| crystal | symmetry | system | measured | functional | remark | result |
|---|---|---|---|---|---|---|
| tetragonal Tl2AgZnF6 | I4/mmm, #139 | - | - | r²SCAN | - | hole effective mass mh* in the (001) plane 1.7 m0; hole effective mass along [001] 0.90 m0 |
| perovskite potassium magnesium trifluoride | Pm-3m, #221 | +3.38% [001]/[110] shear strain | - | GGA-PBEsol | - | theoretical band gap Eg 7.11 eV |
| Ba2TiVS6 | C2/m | - | - | r²SCAN | - | volume 22.7 Å³/atom |
| c-indium(III) oxide | - | silicon–zirconium complex (SiIn–ZrIn) | - | HSE06 | shallow levels aren't counted | lowest-energy charge state throughout the bandgap 2 e |
| orthorhombic Ag2TeSe2S | Cmc2_1, #36 | - | - | r2SCAN+rVV10 | - | avg. Bader vol. (Ag) 22.6 Å^3; avg. Bader vol. (Te) 29.7 Å^3; avg. Bader vol. (Se) 30.0 Å^3; avg. Bader vol. (S) 28.7 Å^3 |
| monoclinic indium(III) sulfide | C2/m, #12 | - | In2S3 (I41/amd): cohesive energy 3.45 eV per atom (heats of formation); In2S3 (β, I41/amd): density 4.63 g/cm³ (300 K) | r2SCAN+rVV10 | - | hull distance 131 meV/atom; cohesive energy Ec 3.55 eV atom⁻¹; density 4.27 g cm⁻³ |
| orthorhombic ZrGeTe4 | Cmc2_1, #36 | nitrogen substitutional on tellurium (NTe), Wyckoff position 4a (0, 0.22, 0.42) | - | HSE06 | - | acceptor level (0/-) above Ev 0.02 eV; acceptor level (0/-) below Ec 0.72 eV |
| hexagonal CdS (11-20) on a hexagonal BN (0001) substrate | - | - | - | r2SCAN+rVV10 with HSE06 band edges | - | VBO (film relative to the substrate) 0.26 eV; CBO (film relative to the substrate) -3.07 eV |
| monoclinic MnMo2S4 | C2/m, #12 | - | - | r2SCAN and HSE06 | - | wavenumber ν̃ of the most intense IR line 238 1/cm; band strength A of the most intense IR absorption 279 km/mol; ΣI_IR 1133 km/mol; max. polar LO freq. 426 1/cm |
| (211)-oriented Th3P4-type titanium(IV) nitride surface | - | - | - | r²SCAN | - | surface energy 1.55 J/m2 |
| La2Cu3ZnGa4 | P-4m2 | - | - | r²SCAN | - | elastic tensor component C11 166 GPa; elastic tensor component C12 31.6 GPa; elastic tensor component C13 73.4 GPa; elastic tensor component C33 126 GPa; elastic tensor component C44 56.9 GPa; elastic tensor component C66 36.0 GPa |
| orthorhombic Ba6Ag5Ge | Immm, #71 | - | - | r²SCAN | - | elastic tensor component C11 43.4 GPa; elastic tensor component C12 18.1 GPa; elastic tensor component C13 17.9 GPa; elastic tensor component C22 43.8 GPa; elastic tensor component C23 17.0 GPa; elastic tensor component C33 45.2 GPa |
| orthorhombic InAl2As3 | Imm2, #44 | biaxially strained by -3.6% in the (001) plane, cell otherwise fixed | - | GGA-PBEsol | - | lowest ω_opt(Γ) (< 0 if imaginary) 52.78 1/cm |
| monoclinic Co2SbTe3 | Pm, #6 | - | - | r²SCAN | - | avg. Bader vol. (Co) 12.8 Å^3; avg. Bader vol. (Sb) 24.4 Å^3; avg. Bader vol. (Te) 26.5 Å^3 |
| orthorhombic Ba2LiCuAs2 | Amm2, #38 | periodic 2/2 multilayer | - | GGA-PBEsol | - | volume 29.6 Å³/atom |
| monoclinic IrPdIn | C2/m, #12 | - | - | r²SCAN | - | avg. NN distance at the Ir site (12 neighbors) 2.839 Å |
| monoclinic KInSiSe2S | C2/m, #12 | - | - | r2SCAN+rVV10 | - | hull distance 87 meV/atom; cohesive energy Ec 3.66 eV atom⁻¹; density 3.68 g cm⁻³ |
| GdCrS3 | Pnma | - | - | r²SCAN | - | antiferromagnetic transition temperature 128 K; molecular-field ordering temperature 276 K; TCW 2.3 K |
| triclinic Pd2OF2 | P1, #1 | - | - | r²SCAN | - | Pd 4d PDOS per atom integrated over occupied states 8.5; centre of gravity of the occupied Pd 4d states with respect to the top of the valence band -2.41 eV; O 2p PDOS per atom integrated over occupied states 4.8; centre of gravity of the occupied O 2p states with respect to the top of the valence band -5.20 eV; F 2p PDOS per atom integrated over occupied states 5.6; centre of gravity of the occupied F 2p states with respect to the top of the valence band -4.86 eV |
| cubic Pb2AlNbO6 | Fm-3m, #225 | - | - | GLLB-SC | - | average electron effective mass 0.74 m0 |
| MgCd2Zn2O5 | Cc | - | - | GGA-PBEsol | doubtful | hole effective mass mh* harmonically averaged over directions 0.324 m0 |
| monoclinic CsTaV2O8 | P2_1/m, #11 | - | - | r²SCAN | - | hull distance 5 meV/atom; cohesive energy Ec 6.13 eV atom⁻¹; density 4.39 g cm⁻³; heat of formation with spin-orbit effects included -2.739 eV atom⁻¹ |
| cubic ZnGa2O4 (100) on a tetragonal ZnSnP2 (100) substrate | - | - | - | r2SCAN+rVV10 with HSE06 band edges | - | VBO (film relative to the substrate) -2.53 eV; CBO (film relative to the substrate) 0.18 eV |
| monoclinic zinc metavanadate | C2, #5 | - | - | GGA-PBEsol | doubtful: this method may have relaxed the cell to another structure than the given one | lowest ω_opt(Γ) (< 0 if imaginary) 46.07 1/cm; mean high-frequency relative permittivity 4.709 |
| wolframite-type zinc tungstate | - | - | - | HSE06 | - | theoretical minimum vertical gap between the valence and conduction bands 4.44 eV; theoretical E_gap with SO coupling 4.41 eV; theoretical SOC-corrected minimum direct gap 4.44 eV |
| orthorhombic Al3Ga2PAs4 | Imm2, #44 | - | - | GFN1-xTB (tight binding) | - | lowest ω_opt(Γ) (< 0 if imaginary) 54.44 1/cm |
| tetragonal NaAlSe2 | I-42d, #122 | - | - | GGA-PBEsol | - | lowest ω_opt(Γ) (< 0 if imaginary) 55.75 1/cm; mean high-frequency relative permittivity 4.868; direction-averaged n(0) 2.206; birefringence (ne − no) -0.004 |
| monoclinic MgV3O(PO4)3 | P2_1/m, #11 | - | - | r2SCAN+U | - | avg. Bader vol. (Mg) 5.8 Å^3; avg. Bader vol. (V) 8.5 Å^3; avg. Bader vol. (P) 2.8 Å^3; avg. Bader vol. (O) 14.9 Å^3 |
| Tl2Cu2NpS4 | C2/m | - | - | r²SCAN | - | shortest Cu–S distance 2.31 Å; shortest Np–S distance 2.70 Å; shortest Tl–S distance 3.18 Å |
| Ba7Mn(BO3)6 | R-3 | - | - | r2SCAN+U | - | Ba 5p PDOS per atom integrated over occupied states 5.9; centre of gravity of the occupied Ba 5p states with respect to the top of the valence band -10.43 eV; Mn 3d PDOS per atom integrated over occupied states 4.8; centre of gravity of the occupied Mn 3d states with respect to the top of the valence band -4.19 eV; B 2p PDOS per atom integrated over occupied states 1.1; centre of gravity of the occupied B 2p states with respect to the top of the valence band -3.88 eV |
| hexagonal Sc6ZnSb2 | P-62m, #189 | - | - | r²SCAN | - | reflectance (λ = 450 nm) 35 %; reflectance (λ = 550 nm) 41 %; reflectance (λ = 633 nm) 46 %; reflectance (λ = 650 nm) 47 % |
| monoclinic CuO | C2/c | - | ordered moment 0.68 μB (for Cu, roughly, at a low temperature) | vdW-DF3-opt2 | - | site-resolved spin magnetic moment of Cu 0.00 Bohr magnetons |